First-principles data

Calculations on Hf2WCN2 (P3m1) with DFT (PBEsol) yield a volume of 11 Å³/atom.
With r2SCAN+rVV10, we obtain for RbGeCl3 (P21/m) a density of 2.97 g/cm³, an energy above competing phases of -28 meV/atom and a cohesive energy of 3.33 eV/atom.
With PET-OMAD-S (machine-learned potential), we obtain for ordered InP0.75Sb0.25 (I-42m) a volume of 27 Å³/atom.
Calculations on KPaO3 (Pnma) with r2SCAN meta-GGA yield an electronic permittivity of 4.13.
Calculations on zincblende BeO with HSE06 hybrid DFT yield a net magnetic moment of 0.0 μB/atom.
Calculations on PbTcO3 (Imma) with r2SCAN meta-GGA yield a volume of 13 Å³/atom.
With Vashishta (force field), we obtain for 2H-SiC (P63mc) (under biaxial strain of -1.5% in the (0001) plane) (remark: without LO-TO splitting) a highest zone-center phonon frequency of 1028 cm-1. Experimentally, unstrained SiC (3C (zinc blende), F-43m) has a highest zone-centre phonon of 797.5 cm⁻¹ (292 K, FTIR reflectance).
Calculations on CaMg2As2 (P-3m1) with DFT-LDA yield a volume of 22 Å³/atom. Experimentally, it has a volume of 23.26 Å³/atom (diffraction).
With r2SCAN meta-GGA, we obtain for RuO2 (P42/mnm) (+0.5% uniaxial strain along [001]) a resistivity times mean free path, ρλ (along c) of 16.01 10⁻¹⁶ Ω m², an energy relative to the unstrained cell of 0.336 meV/atom and a uniaxial stress, positive in tension of 2.192 GPa.
Calculations on FeSi-type OsSi (P213) with DFT (PBE) yield a volume of 14 Å³/atom. When it is measured, the volume is 13.22 Å³/atom (diffraction).
With r2SCAN+rVV10, from the optical spectrum, we obtain for SrCaInN (Pmmn) a plasma energy of the free electrons of 2.58 eV.
Calculations on cadmium dolomite (Mg0.5Cd0.5CO3) (+5.4% shear, axes [1-100] and [0001]) with WC (remark: doubtful) yield a hole mass (harmonic mean over directions) of 2.646 m_e.
With PET-OMat-S (machine-learned potential), we obtain for NiCuRu (P3m1) a formation energy of 0.2 eV/atom.
With r2SCAN meta-GGA, we obtain for LiBAs2 (Pm) (spin-unpolarized) a bulk modulus of 58 GPa.
With r2SCAN meta-GGA, we obtain for LaCuGa6 (P4/mmm) a net magnetic moment of 0.0 μB/atom.
Calculations on BaAg2Te2 (Pnma) with r2SCAN+rVV10 yield a density of 6.80 g/cm³, an energy above competing phases of -23 meV/atom and a cohesive energy of 3.63 eV/atom.